Computed values

Crystal	Space group	Case	Theory	Result	expt.
MgZn2Te3	#119	-	PET-OMAD-S (machine-learned potential)	elastic stiffness coefficient c44 23.25 GPa; ν_VRH 0.318; longitudinal acoustic velocity (polycrystalline average) 3.665 km s⁻¹; transverse sound velocity v_t of the polycrystalline aggregate 1.894 km s⁻¹; θ_D from elastic constants 203.8 K	-
Co7Cu3	P3m1	-	EAM (force field)	elastic stiffness coefficient c44 55.44 GPa	-
ZnCS3	#167	-	MACE-MPA-0 (machine-learned potential)	elastic stiffness coefficient c44 14.44 GPa; ν_VRH 0.368; longitudinal acoustic velocity (polycrystalline average) 5.066 km s⁻¹; transverse sound velocity v_t of the polycrystalline aggregate 2.313 km s⁻¹; θ_D from elastic constants 298.0 K	-
LiBeAs	#129	-	PET-OMAD-S (machine-learned potential)	elastic stiffness coefficient c44 35.13 GPa; ν_VRH 0.229; longitudinal acoustic velocity (polycrystalline average) 5.327 km s⁻¹; transverse sound velocity v_t of the polycrystalline aggregate 3.159 km s⁻¹; θ_D from elastic constants 431.2 K	-
Ga2AlP2Sb	#156	-	PET-OMAD-S (machine-learned potential)	elastic stiffness coefficient c44 32.83 GPa; ν_VRH 0.276; estimated Vickers hardness (empirical correlation) 5.428 GPa; longitudinal acoustic velocity (polycrystalline average) 5.221 km s⁻¹; transverse sound velocity v_t of the polycrystalline aggregate 2.905 km s⁻¹; θ_D from elastic constants 339.9 K	-
NbP	I41md	at 12 GPa	PET-OMAD-S (machine-learned potential)	elastic stiffness coefficient c44 103.3 GPa; ν_VRH 0.296; longitudinal acoustic velocity (polycrystalline average) 7.320 km s⁻¹; transverse sound velocity v_t of the polycrystalline aggregate 3.937 km s⁻¹; θ_D from elastic constants 534.6 K	NbP (tetragonal non-centrosymmetric, I41md) at ambient pressure: C44 109 GPa (single crystal, 77 K, ultrasound pulse-echo)
zinc-blende CdTe	F-43m	at 1 GPa	DFT-PBEsol	elastic stiffness coefficient c44 19.38 GPa; ν_VRH 0.365; longitudinal acoustic velocity (polycrystalline average) 3.285 km s⁻¹; transverse sound velocity v_t of the polycrystalline aggregate 1.513 km s⁻¹; θ_D from elastic constants 157.6 K	CdTe (F-43m) at ambient pressure: Debye temperature 160 K (calorimetric, limit T to 0 K); CdTe (zinc blende, F-43m) at ambient pressure: C44 19.6 GPa; CdTe (zincblende, F-43m) at ambient pressure: Poisson's ratio 0.41, longitudinal speed of sound 3.35 km/s, transverse speed of sound 1.7 km/s (300 K)
B2 TiRu	#221	-	DFT-PBEsol	elastic stiffness coefficient c44 94.44 GPa; ν_VRH 0.285; longitudinal acoustic velocity (polycrystalline average) 6.684 km s⁻¹; transverse sound velocity v_t of the polycrystalline aggregate 3.662 km s⁻¹; θ_D from elastic constants 502.9 K	-
SrAuSb	#194	-	PET-OMAD-S (machine-learned potential)	elastic stiffness coefficient c44 24.73 GPa; ν_VRH 0.258; longitudinal acoustic velocity (polycrystalline average) 3.379 km s⁻¹; transverse sound velocity v_t of the polycrystalline aggregate 1.931 km s⁻¹; θ_D from elastic constants 212.3 K	-
Cd2HgSe3	#119	-	DFT-PBEsol	elastic stiffness coefficient c44 22.07 GPa; ν_VRH 0.369; longitudinal acoustic velocity (polycrystalline average) 3.346 km s⁻¹; transverse sound velocity v_t of the polycrystalline aggregate 1.525 km s⁻¹; θ_D from elastic constants 167.5 K	-
GaAl2BN4	#121	-	PET-MAD-S 1.6 (machine-learned potential)	elastic stiffness coefficient c44 206.3 GPa; ν_VRH 0.225; estimated Vickers hardness (empirical correlation) 22.76 GPa; longitudinal acoustic velocity (polycrystalline average) 10.01 km s⁻¹; transverse sound velocity v_t of the polycrystalline aggregate 5.962 km s⁻¹; θ_D from elastic constants 933.5 K	-
CsCl-type ScCd	-	-	DFT (LDA)	elastic stiffness coefficient c44 66.78 GPa; Drude plasma energy ħω_p averaged over directions 4.150 eV; orientation-averaged ρλ product 10.96 10⁻¹⁶ Ω m²; ν_VRH 0.307; longitudinal acoustic velocity (polycrystalline average) 4.599 km s⁻¹; transverse sound velocity v_t of the polycrystalline aggregate 2.429 km s⁻¹	-